Crystal & Symmetry & Case & Method & Remark & Result & experiment \\
\hline
bismuth palladium iridium oxide BiPdIrO$_{6}$ & P4$_{2}$nm, No. 102 & - & r²SCAN & - & volume 12.1 Å³/atom & - \\
NbB2 on BAs(001) & - & - & r²SCAN & - & areal energy density of the interface 1.99 J m-2 & - \\
Ti$_{4}$Si$_{2}$CN & P-3m1, No. 164 & - & r²SCAN & - & E$_{f}$ -1.11 eV atom⁻¹ & - \\
Hf2ZrS3Se3 & P3m1 & at 0.5 GPa & r²SCAN+D3(BJ) & - & lowest zone-center optical phonon frequency (negative if imaginary) 20.39 cm-1 & - \\
Bi$_{2}$CuSe$_{4}$O$_{12}$ & P2$_{1}$/c, No. 14 & - & r²SCAN and HSE06 & - & high-frequency dielectric constant ε$_{∞}$ 3.82; ionic dielectric constant ε$_{ion}$ 11.3; refr. index 1.95; birefringence 0.094; R (below E$_{g}$) 0.104; α$_{e}$ 33.6 Å³ per formula unit & - \\
intermetallic Sc$_{6}$NiRu & I4/mmm, No. 139 & - & r²SCAN & - & mean Sc Bader volume 17.8 Å^3; mean Ni Bader volume 24.8 Å^3; mean Ru Bader volume 31.4 Å^3 & - \\
zirconium germanate & I4$_{1}$/amd, No. 141 & +0.5% biaxial strain in the (001) plane & optPBE-vdW & - & volume 12.2 Å³/atom & unstrained ZrGeO4 (I41/a): volume = 10.41 Å³/atom (diffraction) \\
Ag2PrGe2 & I4/mmm & - & r²SCAN & - & N_5d(E$_{F}$) of Pr in states/(eV·Pr atom) 0.41; N_4d(E$_{F}$) of Ag in states/(eV·Ag atom) 0.046; N_4s(E$_{F}$) of Ge in states/(eV·Ge atom) 0.020; N_4p(E$_{F}$) of Ge in states/(eV·Ge atom) 0.22 & - \\
barium calcium palladium oxide Ba$_{2}$CaPdO$_{6}$ & Fm-3m, No. 225 & - & r²SCAN & - & site-averaged Pd spin moment (incl. induced contributions) 2 μ_B & - \\
vanadium platinum carbide V$_{2}$PtC & P6$_{3}$/mmc, No. 194 & - & r²SCAN & - & N_3d(E$_{F}$) of V in states/(eV·V atom) 0.81; N_5d(E$_{F}$) of Pt in states/(eV·Pt atom) 0.44; N_2p(E$_{F}$) of C in states/(eV·C atom) 0.044 & - \\
SrLa2Se4 & I-42d & electrons & r²SCAN+SOC & - & thermoelectric power at 600 K and a carrier density of 1e+18 cm⁻³ -669 μV/K; thermoelectric power at 600 K and a carrier density of 1e+19 cm⁻³ -473 μV/K; thermoelectric power at 600 K and a carrier density of 1e+20 cm⁻³ -292 μV/K; thermoelectric power at 600 K and a carrier density of 1e+21 cm⁻³ -151 μV/K & - \\
HfMgTeO$_{6}$ & P-31c, No. 163 & - & r²SCAN & - & principal component of the electric field gradient at the magnesium site 0.29 ×10²¹ V/m²; (V$_{xx}$ − V$_{yy}$)/V$_{zz}$ at the Mg site 0.00; unsigned quadrupole coupling constant (QCC) of Mg 1.40 MHz; highest pure quadrupole resonance frequency of magnesium 0.420 MHz; principal component of the electric field gradient at the hafnium site 24.6 ×10²¹ V/m²; (V$_{xx}$ − V$_{yy}$)/V$_{zz}$ at the Hf site 0.00 & - \\
manganese vanadium oxide MnVO$_{3}$ & Cmcm, No. 63 & - & r²SCAN+U & - & D$_{calc}$ 3.45 g cm⁻³; E$_{compound}$ − E$_{competing}$ phases 8 meV per atom & - \\
sodium yttrium zinc chloride NaYZnCl$_{6}$ & P-31c, No. 163 & - & r²SCAN+rVV10 & - & mean Na Bader volume 9.4 Å^3; mean Y Bader volume 13.9 Å^3; mean Zn Bader volume 10.3 Å^3; mean Cl Bader volume 31.2 Å^3 & - \\
SrY2O4 & Pnma & Pr on Y's site, site 4c at 0.08 0.25 0.39, in the growth that favours it most & r²SCAN with HSE06 band edges & - & ΔH$_{f}$ (E$_{F}$ = E$_{VBM}$ + E$_{g}$/2) 0.13 eV & - \\
indium gallium nitride In$_{2}$GaN$_{3}$ & I-4m2, No. 119 & - & PBEsol & - & lowest zone-center optical phonon frequency (negative if imaginary) 101.7 cm-1; directionally averaged lattice thermal conductivity κ$_{L}$ at 300 K 72.11 W/(m K); basal-plane (⊥ c) lattice thermal conductivity at T = 300 K 80.26 W/(m K); c-axis κ$_{lat}$ at 300 K 55.82 W/(m K); isotopically pure lattice thermal conductivity κ$_{pure}$ at 300 K, averaged over x, y and z 74.46 W/(m K) & - \\
scandium niobium aluminum carbide Sc$_{2}$NbAlC & P4/mmm, No. 123 & on the lattice of Sc2ZrAlC & rev-vdW-DF2 & - & density of states N(E) averaged over approximately E$_{F}$ ± 0.2 eV 0.588 states/eV per atom & - \\
Fm-3m Au (111)/Pnma BaCO$_{3}$ (100) & - & - & r²SCAN+rVV10 & - & shortest film–substrate distance 2.50 Å; interfacial dipole energy 0.684 eV & - \\
Hg3ZnTe4 & Pm & -1.2% uniaxial strain along [100] & PBEsol & - & E$_{strain}$ 0.935 meV per atom; uniaxial stress (tension positive) -0.760 GPa & - \\
BaGaBO$_{3}$F$_{2}$ & P6$_{3}$/m, No. 176 & Ba vacancy, in the growth that favours it most & r²SCAN with HSE06 band edges & - & E$_{f}$(q = +1, E$_{F}$ = E$_{VBM}$) 4.78 eV; E$_{f}$(q = -1, E$_{F}$ = E$_{VBM}$) 6.25 eV; E$_{f}$(q = -2, E$_{F}$ = E$_{VBM}$) 8.31 eV & - \\
Tl3Sc(AsO4)4 & C2/m & - & HSE06 & - & computed band gap in the presence of spin-orbit coupling 2.79 eV & - \\
MnMg$_{4}$Te$_{4}$Se & I-4, No. 82 & (110) slab, terminated by a half-occupied layer of Mn, with Te beneath & r²SCAN+rVV10 & - & filled surface-state level above E$_{v}$ 1.50 eV; mean of the two principal surface stresses (tension positive) 0.1 N/m & - \\
intermetallic LaMgSnBi & Pmmm, No. 47 & - & r²SCAN+rVV10 & - & unsigned quadrupole coupling constant (QCC) of Mg 3.40 MHz; highest pure quadrupole resonance frequency of magnesium 0.930 MHz; principal component of the electric field gradient at the tin site 21.2 ×10²¹ V/m²; (V$_{xx}$ − V$_{yy}$)/V$_{zz}$ at the Sn site 0.91; principal component of the electric field gradient at the bismuth site 56.0 ×10²¹ V/m²; (V$_{xx}$ − V$_{yy}$)/V$_{zz}$ at the Bi site 0.59 & - \\
intermetallic HfZrNiCu & Amm2, No. 38 & - & r²SCAN & - & D(E$_{F}$) with spin-orbit interaction 0.74 per eV per atom; SOC-corrected cohesive energy 5.31 eV atom⁻¹ & - \\
silver germanide Ag$_{4}$Ge & P4/nbm, No. 125 & - & r²SCAN & doubtful & density of states N(E) averaged over approximately E$_{F}$ ± 0.2 eV 0.328 states/eV per atom & - \\
Ca3TeSe2 & P-3m1 & at 300 K & r²SCAN+rVV10 & - & intragrain lattice thermal conductivity along a for a grain size of 100 nm 4.8 W/(m K); lattice thermal conductivity along the b axis within a single 100 nm grain 4.8 W/(m K); lattice thermal conductivity along the c axis within a single 100 nm grain 4.2 W/(m K) & - \\
Gd$_{2}$ZnPo$_{2}$O$_{14}$S$_{2}$ & P-1, No. 2 & - & r²SCAN & - & site-averaged Gd spin moment (incl. induced contributions) 7 μ_B & - \\
chalcopyrite-type CuPN$_{2}$ & - & - & mBJ & - & energy at which optical absorption first reaches 10 per micrometre 3.600 eV; reflectance R at λ = 589 nm 16.91 %; index of refraction at 589 nm 2.397; optical constant k at λ = 589 nm 0.000; index of refraction at 193 nm 2.007; optical constant k at λ = 193 nm 0.767 & - \\
intermetallic Ti$_{4}$Fe$_{5}$Zn & P4/mmm, No. 123 & - & r²SCAN & - & n(Ti 3d) per atom summed over filled states 3.0; centre of gravity of the occupied Ti 3d states with respect to the Fermi energy -1.92 eV; n(Fe 3d) per atom summed over filled states 6.8; centre of gravity of the occupied Fe 3d states with respect to the Fermi energy -2.28 eV; n(Zn 3d) per atom summed over filled states 9.9; centre of gravity of the occupied Zn 3d states with respect to the Fermi energy -7.50 eV & - \\
In$_{2}$Ga$_{3}$AsBi$_{4}$ & R3m, No. 160 & - & r²SCAN & - & lowest zone-center optical phonon frequency (negative if imaginary) 21.54 cm-1 & - \\
La6Cu2C & P21/c & - & r²SCAN & - & n(C 2p) per atom summed over filled states 3.0; centre of gravity of the occupied C 2p states with respect to the Fermi energy -2.02 eV & - \\
Hf3Pt2SSe9 & P3m1 & +0.5% uniaxial strain along [1-100] & HSE06 & - & computed E$_{g}$^dir 1.612 eV & - \\